vdW-DF3-opt2 run on monoclinic InNbO4 finished: C33 = 272 GPa, C44 = 66.9 GPa, C66 = 58.4 GPa
r2SCAN run on NaNiF3 (Pnma) finished: cell volume per atom = 11.2 Å³ per atom; vs measured: volume 11.42 Å³/atom (diffraction)
r2SCAN run on NbVFe (Imma) finished: C44 = 73.3 GPa, C55 = 83.8 GPa, C66 = 70.6 GPa
PBEsol + spin-orbit coupling run on ScPt5Si (P4/mmm) finished: plasma frequency = 4.0 eV, rms Fermi velocity = 0.47 ×10⁶ m/s, logarithmic moment ω_ln of the Eliashberg function = 14 meV, Allen–Dynes root-mean-square phonon frequency ω_2 = 19 meV, product λ⟨ω²⟩ of electron-phonon coupling strength and mean-square phonon energy = 68 meV², phonon energy ħω where cumulative λ(ω) reaches λ/2 = 13 meV
r2SCAN run on Pd6AgZn5 (Immm) finished: number of electrons in occupied 4d states per Pd atom = 9.6, occupied Pd 4d band centre relative to E_F = -3.08 eV, number of electrons in occupied 4d states per Ag atom = 9.8, occupied Ag 4d band centre relative to E_F = -4.80 eV, number of electrons in occupied 3d states per Zn atom = 10, occupied Zn 3d band centre relative to E_F = -7.38 eV
r2SCAN run on In2O3 (C2/m), uniaxial strain ∥ [100]: -3% finished: strain energy per atom = 3.889 meV/atom, axial stress under uniaxial loading (tensile positive) = -3.347 GPa
PBEsol run on MnFe3Sn4 (R3) finished: magnetization M = 0.76 μB/atom
r2SCAN and r2SCAN+rVV10 run on α-Cs3Sb2Cl9 (P-3m1) finished: ion-clamped dielectric constant = 3.58, lattice contribution to the static dielectric constant = 7.16, refractive index = 1.89, refractive index anisotropy (Δn) = 0.014, sub-gap reflectivity R = 0.095, high-frequency polarizability α_∞ = 49.6 Å³ per formula unit
r2SCAN+rVV10 with HSE06 band edges run on AgZnGaTe3 (Cm), H interstitial (H_i), in the growth environment that most promotes this defect finished: formation energy E_f of the defect with charge +1 for a Fermi level at the top of the valence band = 1.31 eV, formation energy E_f of the defect with charge -1 for a Fermi level at the top of the valence band = 2.30 eV
r2SCAN+rVV10 run on Ge2Te3 (C2) finished: computed bandgap = 0.93 eV
r2SCAN run on BaAg2Ga5 (Immm) finished: absorptive part of the interband relative permittivity at 0.5 eV = 77, absorptive part of the interband relative permittivity at 0.75 eV = 52, absorptive part of the interband relative permittivity at 1 eV = 44, absorptive part of the interband relative permittivity at 1.25 eV = 45, absorptive part of the interband relative permittivity at 1.5 eV = 31, absorptive part of the interband relative permittivity at 2 eV = 23
vdW-DF-cx run on ZrRhPt (P63/mmc) finished: heat of formation = -0.90 eV per atom
r2SCAN run on Ti3Ge2C2 (R-3m) finished: computed bandgap = 0.00 eV
r2SCAN run on Na2CoS2 (Ibam) finished: C44 = 14.7 GPa, C55 = 22.3 GPa, C66 = 17.0 GPa
r2SCAN+rVV10 run on Mn2(CN2)S2 (C2/m) finished: magnetization M = 0.00 μB/atom
r2SCAN run on MnFeNi4 (C2/m) finished: C11 = 283 GPa, C12 = 177 GPa, C13 = 92.2 GPa, C22 = 238 GPa, C23 = 168 GPa, C33 = 269 GPa
r2SCAN run on ScV3O9 (C2/c), (100) surface, ending in half a plane of Sc over O finished: E_SS − E_V (filled surface states) = 0.35 eV, directionally averaged tensile surface stress = -0.2 N/m
SG4 run on alpha-VIr, uniaxial strain ∥ [010]: +2.4% (remark: without LO-TO splitting) finished: ω_max(Γ) = 339 1/cm
r2SCAN+rVV10 run on ErAgP2Se6 (P-31c) finished: number of electrons in occupied 4d states per Ag atom = 9.9, VBM-referenced center of mass of the occupied Ag 4d partial DOS = -3.03 eV, number of electrons in occupied 5d states per Er atom = 1.8, number of electrons in occupied 3p states per P atom = 3.0, number of electrons in occupied 4p states per Se atom = 4.5, VBM-referenced center of mass of the occupied Se 4p partial DOS = -2.55 eV
r2SCAN run on SiB4O8 (Cc) finished: cell volume per atom = 9.0 Å³ per atom
HSE06 run on CsKZnSn (Ama2), neutral Sn vacancy defect (Vac_Sn), calculated in a cell of 32 atoms finished: computed width of the largest electronic gap close to E_F = 0.581 eV, computed energy gap between occupied and unoccupied states = 0.300 eV
r2SCAN run on Nb2Co2GaBi (I-42d) finished: effective mass of electrons = 1.40 m_e
PBEsol run on Sc16Cu32Ga15As (Im-3m) finished: heat of formation = -0.41 eV per atom
r2SCAN run on La2Rh5Zn2Sn (P4/mbm) finished: plasma energy = 3.68 eV, RMS Fermi velocity = 4.72 ×10⁵ m/s, ρλ = 18.4 ×10⁻¹⁶ Ω m², minimum plasma energy ħω_p = 2.88 eV, largest principal plasma frequency = 4.90 eV, product of resistivity and electron mean free path along the most favourable axis = 11.0 ×10⁻¹⁶ Ω m²
r2SCAN+U+rVV10 shifted to the HSE06 gap run on CsFeCl4 (Pnma) finished: zero-frequency electronic refractive index = 1.73, ion-clamped dielectric constant = 2.99, real refractive index (589 nm) = 1.78, double refraction at long wavelengths = 0.018, birefringence at a wavelength of 589 nm = 0.020, Abbe number = 18
r2SCAN+rVV10 run on C12H14N4O2 (P2_1/c) finished: V_zz(O) = -17.1 ×10²¹ V/m², O-site field-gradient asymmetry parameter = 0.24, O quadrupolar coupling magnitude = 10.6 MHz, highest O NQR frequency = 3.14 MHz
r2SCAN+rVV10 shifted to the HSE06 gap run on RbAuZrTe3 (P21/m) finished: refractive index at 589 nm for light polarized at 9° to a = 3.20, index of refraction along b at a wavelength of 589 nm = 3.37, RI at 589 nm (close to the ab-plane normal) = 4.06
r2SCAN+rVV10 shifted to the HSE06 gap run on C4H12F6N10Si (P-1) finished: energy at which direct absorption first reaches 1 per micrometre = 5.77 eV, computed E_onset − E_g = 0.30 eV, energy at which direct absorption first reaches 10 per micrometre = 5.83 eV, 589 nm absorption coefficient due to k-conserving transitions = 0.00 per μm, ideal solar cell efficiency for a 0.5 μm thick absorber with direct absorption only = 0.0 %
r2SCAN run on hcp Dy (P6_3/mmc), (0001) surface plane, outermost layer Dy, subsurface Dy (remark: 4f moments left out) finished: local magnetic moment of the topmost Dy atoms = 0.18 Bohr magnetons
WC run on Sr2In6Si (P-3m1) finished: computed bandgap = 0.00 eV
r2SCAN run on Ta2Pd3Pt2 (C2/m) finished: B_0 = 249 GPa
r2SCAN run on YAg3F7 (Cm) finished: μ_0M = 0.070 T, spin polarisation P(E_F) = -100 %